Calculated properties

formula  symmetry  method  remark  result  experiment
Ti5VPb2O  Cm  PBEsol+DMFT  -  electronic heat capacity coefficient 33.885 mJ/(mol K²)  -
NiPtO₄  Cmmm  r²SCAN+U  -  phonon entropy at 50 K 4.8 J/(mol K); phonon entropy at 100 K 21.6 J/(mol K); phonon entropy at 200 K 64.2 J/(mol K); phonon entropy at 298 K 102.6 J/(mol K); phonon entropy at 600 K 189.6 J/(mol K); phonon entropy at 1000 K 262.2 J/(mol K)  -
Zr₈Ni₂₁  P1̄  r²SCAN  -  energy above the ground-state hull 31 meV per atom; cohesive energy 5.35 eV per atom; density of states at the Fermi energy 0.67 per eV per atom; unrenormalized Sommerfeld coefficient γ0 46.1 mJ/(mol K²); calculated density 8.47 g cm⁻³  Sommerfeld coefficient = 72 mJ/(mol K²) (Ni21Zr8 type)
LaCF  C2/m  r²SCAN  -  energy above the ground-state hull 0.0 meV per atom; cohesive energy 6.36 eV per atom; density of states at the Fermi energy 0.26 per eV per atom; unrenormalized Sommerfeld coefficient γ0 1.83 mJ/(mol K²); calculated density 5.67 g cm⁻³  -
La₆PdAg₅  Cmmm  r²SCAN  -  energy above the ground-state hull 21 meV per atom; cohesive energy 3.85 eV per atom; density of states at the Fermi energy 0.81 per eV per atom; unrenormalized Sommerfeld coefficient γ0 22.8 mJ/(mol K²); calculated density 7.51 g cm⁻³  -
V11Ir  Immm  r²SCAN  -  energy above the ground-state hull 0.0 meV per atom; cohesive energy 5.09 eV per atom; density of states at the Fermi energy 1.16 per eV per atom; unrenormalized Sommerfeld coefficient γ0 32.6 mJ/(mol K²); calculated density 7.88 g cm⁻³; E_form (SOC) -0.212 eV per atom  -
Ag₉In₄ with 7/36 substitution of Ag atoms by Ni  -  r²SCAN  it fails the test of stability  volume change relative to the constituent elements -7.32 %; ΔfH -0.0378 eV/atom; energy with respect to the most stable combination of other phases 0.057 eV/atom  -
La₂Co₃RhPt₆  C2/m  PBEsol+DMFT  not the ground state  electronic heat capacity coefficient 129.8 mJ/(mol K²)  -
Mg2Ni4As3P  Amm2  PBEsol+DMFT  -  electronic heat capacity coefficient 10.97 mJ/(mol K²)  -
Na2C2O4  P21/c  r²SCAN  -  molar heat capacity at constant volume at 50 K 26.4 J/(mol K); molar heat capacity at constant volume at 100 K 68.8 J/(mol K); molar heat capacity at constant volume at 200 K 110.4 J/(mol K); molar heat capacity at constant volume at 298 K 132.0 J/(mol K); molar heat capacity at constant volume at 600 K 166.4 J/(mol K); molar heat capacity at constant volume at 1000 K 184.0 J/(mol K)  heat capacity = 130 J/(mol K) (281 K, quoted from the NIST WebBook)
NbV4Mn5  P4/mmm  PBEsol+DMFT  -  electronic heat capacity coefficient 11.08 mJ/(mol K²)  -
V12RhSn3  Pmmm  r²SCAN  -  energy above the ground-state hull 42 meV per atom; cohesive energy 4.61 eV per atom; density of states at the Fermi energy 0.90 per eV per atom; unrenormalized Sommerfeld coefficient γ0 34.1 mJ/(mol K²); calculated density 7.48 g cm⁻³; E_form (SOC) -0.160 eV per atom  -
Ru₂IrRhCo  C2/c  PBEsol+DMFT  -  electronic heat capacity coefficient 18.470 mJ/(mol K²)  -
Cu₂ZnGeSe₂S₂  Pmn2₁  r²SCAN  -  phonon entropy at 50 K 31.2 J/(mol K); phonon entropy at 100 K 92.8 J/(mol K); phonon entropy at 200 K 194.4 J/(mol K); phonon entropy at 298 K 265.6 J/(mol K); phonon entropy at 600 K 399.2 J/(mol K); phonon entropy at 1000 K 500.0 J/(mol K)  -
NiIr  Pmma  r²SCAN  -  energy above the ground-state hull 90 meV per atom; cohesive energy 5.82 eV per atom; density of states at the Fermi energy 1.20 per eV per atom; unrenormalized Sommerfeld coefficient γ0 5.66 mJ/(mol K²); calculated density 16.73 g cm⁻³; E_form (SOC) 0.051 eV per atom  -
HoPd2Si2  I4/mmm  r²SCAN  -  energy above the ground-state hull 0.0 meV per atom; density of states at the Fermi energy 0.42 per eV per atom; unrenormalized Sommerfeld coefficient γ0 4.95 mJ/(mol K²); calculated density 8.58 g cm⁻³  -
PdPtSe₂  P4̄m2  r²SCAN  -  energy above the ground-state hull 26 meV per atom; cohesive energy 4.08 eV per atom; density of states at the Fermi energy 0.12 per eV per atom; unrenormalized Sommerfeld coefficient γ0 1.16 mJ/(mol K²); calculated density 8.76 g cm⁻³; E_form (SOC) -0.348 eV per atom  -
KCu₂Cl₄F  P1̄  PET-OMat, harmonic, at constant volume, on a structure that the potential relaxed and DFT didn't  -  harmonic heat capacity at 298 K by a learned potential 186.4 J/(mol K)  -
YbNi₂H₆  P6/mmm  r²SCAN  -  energy above the ground-state hull 0.0 meV per atom; cohesive energy 3.18 eV per atom; density of states at the Fermi energy 0.47 per eV per atom; unrenormalized Sommerfeld coefficient γ0 9.90 mJ/(mol K²); calculated density 7.27 g cm⁻³; E_form (SOC) -0.372 eV per atom  -
barium cobalt vanadate (BaCo2V2O8)  I4₁/acd  r²SCAN+U  -  phonon entropy at 50 K 18 J/(mol K); phonon entropy at 100 K 68 J/(mol K); phonon entropy at 200 K 176 J/(mol K); phonon entropy at 298 K 265 J/(mol K); phonon entropy at 600 K 458 J/(mol K); phonon entropy at 1000 K 614 J/(mol K)  -
CaScZrPt₂  I4̄m2  r²SCAN  -  energy above the ground-state hull 53 meV per atom; cohesive energy 5.63 eV per atom; density of states at the Fermi energy 0.76 per eV per atom; unrenormalized Sommerfeld coefficient γ0 8.90 mJ/(mol K²); calculated density 8.26 g cm⁻³; E_form (SOC) -0.991 eV per atom  -
ordered Li₂Mg₀.₅Cd₀.₅Sn  P4̄m2  r²SCAN  -  energy above the ground-state hull 2 meV per atom; cohesive energy 2.33 eV per atom; density of states at the Fermi energy 0.018 per eV per atom; unrenormalized Sommerfeld coefficient γ0 0.16 mJ/(mol K²); calculated density 4.30 g cm⁻³; E_form (SOC) -0.380 eV per atom  -
Zn₃FeCr₈S₁₆  R3m  r²SCAN  -  molar heat capacity at constant volume at 50 K 90 J/(mol K); molar heat capacity at constant volume at 100 K 291 J/(mol K); molar heat capacity at constant volume at 200 K 529 J/(mol K); molar heat capacity at constant volume at 298 K 613 J/(mol K); molar heat capacity at constant volume at 600 K 675 J/(mol K); molar heat capacity at constant volume at 1000 K 689 J/(mol K)  -
Sc₄Pd₃Ag  P4/mmm  r²SCAN  -  energy above the ground-state hull 0.0 meV per atom; cohesive energy 4.66 eV per atom; density of states at the Fermi energy 0.60 per eV per atom; unrenormalized Sommerfeld coefficient γ0 11.36 mJ/(mol K²); calculated density 6.86 g cm⁻³  -